Computed values

Sc2Pd2Sn in R-3m, (0001) surface, 14.7 Å film / r2SCAN meta-GGA / surface energy: 1.4 J/m2
WRhPt in No. 107, (110)-oriented surface, 9.7 Å film / GGA-PBEsol / surface energy: 3.0 J/m2
tetragonal ZnGeAs₂ (100)/cubic CuBr (100) interface, lattice match 2 / HSE06 hybrid DFT (remark: not checked against measurements) / valence offset (film less substrate): -0.16 eV / conduction offset (film less substrate): -1.29 eV
1T-PtS₂, substitutional F impurity at the S site (F_S) / r2SCAN+rVV10 with HSE06 band edges / zero phonon line (electron capture at charge +1): 0.76 eV / relaxation energy (electron capture at charge +1): 0.07 eV / emission peak if radiative (electron capture at charge +1): 0.69 eV / emission width at 300 K (electron capture at charge +1): 0.15 eV
HfVPt2Se8 in P2/m, spins alternating (001) planes / rVV10 / magnetic moment: 0.0 μB/atom
orthorhombic Fe₃Al₂Si₄ (010)/cubic CsPbF₃ (100) interface / r2SCAN+rVV10 (remark: this method failed a lab check: work of separation) / work of separation: 1.51 J/m²
BeSe in No. 186, substitutional As impurity at the Se site (As_Se) / r2SCAN+rVV10, against HSE06's band edges / defect's deepest level, from the nearer band edge: 1.03 eV / defect's acceptor level, above the valence-band top: 1.03 eV / defect's classical barrier to capture: 3.31 eV / peak energy of the acceptor's emission: 2.41 eV
Ag₈Sb₅As₃S₁₆ in No. 1 / r2SCAN meta-GGA / shear modulus: 19.0 GPa / Young's modulus: 49.4 GPa / Poisson ratio: 0.30 / density: 5.21 g/cm³ / hydrostatic bulk modulus: 40.1 GPa / universal anisotropy index: 0.26
Be2SiC2 in P-4m2, interstitial H / a hydrogen-like model (on r2SCAN's band mass) (remark: a hydrogen-like estimate) / defect's donor level, below the conduction-band bottom: 0.02 eV / defect's deepest level, from the nearer band edge: 0.02 eV
V₄MnFe₃ in No. 229, double counting: fixed, bands: r2scan, kelvin: 600 / r2SCAN+DMFT at 600 K with a fixed double counting, paramagnetic / paramagnet's gap by DMFT: 0.0 eV
diamond (C), +2.4% uniaxial strain along [111], other dimensions held / DD-r2SCANH / calculated band gap: 5.5 eV [observed: unstrained C (diamond, Fd-3m): band gap = 5.47 eV]
CaMgAuAl in No. 12 / r2SCAN meta-GGA / volume: 22 Å³/atom
hexagonal GaN (101̄0)/orthorhombic ScAlN₂ (010) [wurtzite (10-10)] interface / r2SCAN+rVV10 with HSE06 band edges / valence offset (film less substrate): 0.444 eV / conduction offset (film less substrate): -0.566 eV
Sr5Au2Ge2 in Cmce / r2SCAN meta-GGA / states at the Fermi level: 0.64 per eV per atom
RhZn4 in I4/m / r2SCAN meta-GGA / shear modulus: 44.2 GPa / Young's modulus: 120 GPa / Poisson ratio: 0.35 / density: 8.89 g/cm³ / hydrostatic bulk modulus: 133 GPa / universal anisotropy index: 2.5
K6ZnBi5 in Pmmn, (001) surface, ending in 2 Bi over K / r2SCAN+rVV10 / surface energy: 0.3 J/m2
BaCrC in No. 129 / r2SCAN+SOC / orbital moments (spins along c, Ba): -0.002 μB / orbital moments (spins along a, Ba): -0.002 μB / orbital moments (spins along a, Cr): -0.024 μB
Zr2InAl in I4/mmm, Fe substituting for Al, 1 in 8 / MACE-MPA-0 (machine-learned potential) / substitution energy: 1.0 eV
CsRbFeI4 in P-1 / r2SCAN+U+rVV10 / energy above hull: 0.0 meV/atom / density: 4.21 g/cm³ / formation energy with spin-orbit coupling: -1.192 eV/atom
Hf₆Ga₂Al in No. 189 / r2SCAN meta-GGA / states at Fermi level with spin-orbit coupling: 0.78 per eV per atom
Na₃Li₂PuO₆ in No. 12 / r2SCAN meta-GGA / energy above hull: 8 meV/atom / cohesive energy: 4.46 eV/atom / density: 5.20 g/cm³ / formation energy with spin-orbit coupling: -2.290 eV/atom
Ca₂PuTe₃ in No. 71 / r2SCAN+rVV10 / magnetic moment: 0.0 μB/atom
PtSeO₃ in No. 11 / r2SCAN+rVV10 / mean Bader charge (Pt): 0.97 e / mean Bader charge (Se): 2.05 e / mean Bader charge (O): -1.01 e
Al4P2AsSb in Pmm2 / HISS / bulk modulus: 81 GPa